Computed values

When wurtzite ZnO (space group P63mc) is calculated with QSGW with the vertex, the E_g (QSGW with vertex corrections) is 4.05 eV and the lowest direct QP bandgap (QSGW incl. vertex correction) is 4.05 eV. Experimentally, it has a band gap of 3.3 eV (adamantine, 300 K) and a band gap of 3.4 eV.